At the HSE level, barium gallium telluride (BaGa₂Te₄) (P4/nbm, no. 125) shows a calculated smallest valence-to-conduction band separation at the same k-point of 1.15 eV. According to r2SCAN+U, cobalt manganese tungsten oxide (Co₂MnWO₆) (R3, no. 146) has a V/N of 11.0 Å^3/atom. According to r2SCAN+rVV10, potassium niobium vanadium nitride (K₂NbVN₄) (Pmma, no. 51) has a crystal density of 3.71 g/cc, a formation energy ΔEcp relative to the most competing phases of 37 meV/atom and a cohesion energy of 5.06 eV per atom. Measurements on unstrained SiS2 (Ibam) find a volume of 24.96 Å³/atom (diffraction). According to MACE-MPA-0+D3(BJ) (machine-learned potential), orthorhombic silicon disulfide (-1.2% biaxial strain in the (100) plane) has a V/N of 23.8 Å^3/atom. When Nb2AlC (P63/mmc) is measured, the density is 6.34 g/cm³ (polycrystal). At the r²SCAN level, Nb2AlC MAX phase (P63/mmc) shows a crystal density of 6.41 g/cc, a formation energy ΔEcp relative to the most competing phases of 1 meV/atom, a cohesion energy of 6.61 eV per atom and a N(EF) of 0.39 per eV per atom. As measured, BaSe (NaCl structure, Fm-3m) at ambient pressure has a band gap of 3.42 eV (2 K, indirect, X-Gamma). At the GW (G₀W₀@PBE) level, rock-salt BaSe (Fm-3m) (at 3 GPa) shows a calculated Eg of 2.92 eV. According to r2SCAN+D4, ZnLaGeI (P-3m1, no. 164) (remark: without LO-TO splitting) has a highest optical phonon frequency at Γ of 203 1/cm. According to r2SCAN+rVV10, cesium chromium chloride (Cs₂CrCl₆) (I4/mmm, no. 139) has a calculated Eg of 0.28 eV. According to r²SCAN, intermetallic VCuZn₂Ga₂ (P4/nmm, no. 129) has a largest atomic magnetic moment of 0.67 Bohr magnetons, a μ0M of 0.00 T, a Fermi-level spin polarization magnitude of 0.0 % and an energy of the lowest non-ferromagnetic order relative to the ferromagnetic state of -4 meV per magnetic atom. At the r²SCAN level, TiV2P2S (P63/mmc) shows a magnetic moment of 0.00 Bohr magnetons per atom. According to r²SCAN, BaAlBO4 (P3c1) has a calculated smallest valence-to-conduction band separation at the same k-point of 5.12 eV. According to PET-OMAD-S (machine-learned potential), delafossite copper gallium oxide has a stiffness matrix element C44 of 24.20 GPa, a Poisson's ratio (Voigt–Reuss–Hill average) of 0.346, an aggregate compressional wave velocity VP of 6.131 km s⁻¹, a shear sound speed (polycrystalline) of 2.972 km s⁻¹ and a ΘD (elastic) of 448.4 K. At the GGA-PBEsol level, CaIr2Si2 (I4/mmm) shows a magnetic moment of 0.00 Bohr magnetons per atom. According to HSE06 with charge correction, and PBE+U band edges corrected to HSE06, the Ba dopant in GaN has a defect level above the VBM of 1.314 eV and a photoluminescence energy of 1.50 eV. At the r2SCAN+rVV10 level, a 2D sheet of Sn₂VSSe₅ (Cm, no. 8) (2 layers) shows a cleavage energy of 0.31 J m-2. According to r²SCAN, tantalum titanium carbide (Ta₂TiC₃) (P-3m1, no. 164) has an e-ph resistivity at 300 K (I ∥ ab) of 19.27 μΩ cm, a phonon-limited electrical resistivity ρc at 300 K of 17.91 μΩ cm, an EPC constant λ of 0.685 and an electron mean free path at 300 K of 4.823 nm.